a-Ga₀.₈Si₀.₂O₁.₆ in contact with GaN / r²SCAN with hybrid band edges (remark: a learned potential made the glass) / valence band discontinuity (barrier for holes from GaN into Ga₀.₈Si₀.₂O₁.₆): 1.419 eV
PtBi₂/Si(110) contact / r²SCAN with HSE06 band edges (remark: this method failed its lab check) / Φ_Bn: 0.74 eV / Φ_Bp: 0.38 eV
BaRhS2 (space group Cmcm) / r²SCAN+rVV10 / V_zz at the Ba nucleus: -7.91 ×10²¹ V/m² / Ba quadrupolar asymmetry parameter η_Q: 1 / absolute value of eQV_zz/h at the barium nucleus: 45.2 MHz / frequency of the uppermost Ba NQR line: 26.0 MHz / V_zz at the Rh nucleus: -3.01 ×10²¹ V/m² / Rh quadrupolar asymmetry parameter η_Q: 0.78
α-tungsten silicide / r²SCAN0 / stiffness matrix element C33: 636 GPa / stiffness matrix element C44: 244 GPa / stiffness matrix element C66: 236 GPa [measured: C33 = 552.3 GPa, C44 = 211.6 GPa, C66 = 217.5 GPa]
Cs₃Re₂OCl₁₀ (space group No. 139) / r²SCAN+rVV10 / elastic modulus c11: 24.3 GPa / elastic modulus c12: 14.4 GPa / elastic modulus c13: 14.7 GPa / elastic modulus c33: 27.5 GPa / elastic modulus c44: 12.3 GPa / elastic modulus c66: 11.3 GPa
Rb₃La₃PaSe₈ (rubidium lanthanum protactinium selenide) (space group No. 166) / r²SCAN+rVV10 / bulk-to-shear modulus ratio: 1.70 / P-wave velocity V_P: 3.41 km s⁻¹ / v_t: 1.96 km s⁻¹ / average sound velocity: 2.18 km s⁻¹ / θ_Debye: 198 K / κ_L,min: 0.38 W/m·K
PbPtF₆ (lead platinum fluoride) (space group No. 166), (101̄0) slab, outermost layer F, subsurface 2 F and PbPt, from the bulk band edges / r²SCAN / surface ionization potential: 8.54 eV
intermetallic Sc₄Ni₂RuGa (space group No. 166) / r²SCAN / L* value: 70 / a* coordinate in CIELAB color space: -3 / b*: -2 / colour coordinate C* (CIELAB): 4
Rb₂LiAsO₄ (space group No. 36), at 300 K / r²SCAN / κ_ph: 0.97 W/m·K / lattice thermal conductivity κ_l in the absence of isotopic disorder: 0.98 W/m·K / κ_lat (grain size 100 nm): 0.90 W/m·K / thermal diffusivity α (lattice only): 0.50 mm²/s / isochoric volumetric heat capacity: 1.95 MJ/(m³ K) / mode-heat-capacity-weighted average anharmonic linewidth as a percentage of frequency: 5.2
RbTlRe2O8 (space group P-3m1) / r²SCAN+rVV10 / heat of formation: -1.78 eV atom⁻¹
intermetallic Ca₂Cu₃ZnAl₄ (space group No. 115) / r²SCAN / heat of formation: -0.28 eV atom⁻¹
intermetallic Mg₆Ir(110) surface (space group No. 63) / r²SCAN / electron work function: 3.54 eV
Nb2NiAl3 (space group P63/mmc), +1.2% biaxial strain in the (10-10) plane / HSE06 / DOS within ~0.4 eV of E_F: 0.304 states/eV per atom
HgTe5 (space group P3221) / r²SCAN / shear modulus μ: 11 GPa / Young's modulus: 26 GPa
1L-AlOCl/1L-CdI₂ / HSE06 with r²SCAN's spin-orbit shift / calculated bandgap of CdI₂: 3.12 eV / calculated bandgap of AlOCl: 7.51 eV
Na2Ti6O13 (space group C2/m) / revPBE+D3 / heat of formation: -2.80 eV atom⁻¹ [measured: formation enthalpy = -6320 kJ/mol (powder, 298.15 K, hydrofluoric acid solution calorimetry)]
La₃AuGe₃ (lanthanum gold germanide) (space group No. 44) / r²SCAN / elastic modulus c44: 30.9 GPa / elastic modulus c55: 31.9 GPa / elastic modulus c66: 54.2 GPa
Ti₄GaC₂Se (space group No. 187) / r²SCAN / optical reflectivity R at 450 nm: 42 % / optical reflectivity R at 550 nm: 48 % / optical reflectivity R at 633 nm: 49 % / optical reflectivity R at 650 nm: 49 %
Rb₂HOBr (space group No. 11), +0.5% uniaxial strain along [001] / r²SCAN / lowest zone-centre optic mode frequency (negative when imaginary): 36.67 cm^-1 / ⟨ε_∞⟩: 2.411 / n_∞ (orientational average): 1.553
intermetallic ZrRuPtZn (space group No. 47) / PBEsol / mean atomic volume: 15.3 A^3/atom
LuCuS₂ (lutetium copper sulfide) (space group No. 156), (101̄2) slab, outermost layer S, subsurface Cu, from the bulk band edges / HSE06 / CBM depth below vacuum: 3.10 eV
Ni₃Sb₄O₆F₆ (space group No. 217) / r²SCAN+U / magnetic moment: 0.00 μ_B/atom
La₄AuAsSe₂ (space group No. 10) / r²SCAN+rVV10 / optical dielectric constant (real part, 633 nm): 1.3 / ε_2 at 633 nm: 3.6
Cr6FePt5 (space group Immm) / SCAN+rVV10 (remark: doubtful: it includes the strain energy of another functional's geometry) / heat of formation: -0.33 eV atom⁻¹
intermetallic SrMgZn₂(112̄0) surface (space group No. 166), 6.9 Å film / HSE06 / electron work function: 3.49 eV
In₂CaF₄ (indium calcium fluoride) (space group No. 139) / GW (G0W0@PBEsol) / calculated minimum direct band gap: 3.329 eV / median optical transition energy E_med: 4.622 eV
C₁₈H₁₂N₂O₄Zn (space group No. 2) / r²SCAN+rVV10 / electron effective mass m* (in-plane): 16 m0 / density-of-states mass of conduction electrons: 8.7 m0 / effective conduction band density of states (300 K): 6.4e+20 cm⁻³ / E_CB2 − E_CB1: 0.02 eV / hole effective mass: 12 m0 / hole mass m_h along the layers: 8.9 m0
intermetallic ScRh₃Ga₂ (space group No. 65) / r²SCAN / heat of formation: -0.91 eV atom⁻¹
InTiNbO6 (space group P-31c) / HSE06 / calculated direct gap E_g^dir: 4.28 eV / calculated E_gap with SO coupling: 4.04 eV
Ba2ZrTiN4 (space group P4mm) / PBEsol / stiffness matrix element C13: 74.40 GPa / stiffness matrix element C33: 128.4 GPa / stiffness matrix element C44: 35.09 GPa / isotropic Poisson ratio (VRH): 0.321 / speed of sound (longitudinal, polycrystalline): 5.387 km s⁻¹ / transverse acoustic velocity v_T in polycrystalline form: 2.765 km s⁻¹
monoclinic Y₂GeO₅(101̄)/orthorhombic Ba₂ZnAs₂(010) junction / r²SCAN+rVV10 / work of separation W_sep: 1.08 J/m2 / smallest cross-interface atomic separation: 2.61 Å / interfacial dipole energy: 1.08 eV
intermetallic Cu₄ZnGa₄Al₃ (space group No. 215) / r²SCAN / intermediate-to-maximum principal plasma frequency ratio: 1 / fraction of incident solar radiation absorbed by a flat surface: 25 % / luminous transmittance in daylight (10 nm film): 31 % / plasmonic quality factor −ε_1/ε_2 at 633 nm: 0.60 / reflectivity at 633 nm: 57 % / polarization contrast in reflectance at 633 nm: 0 points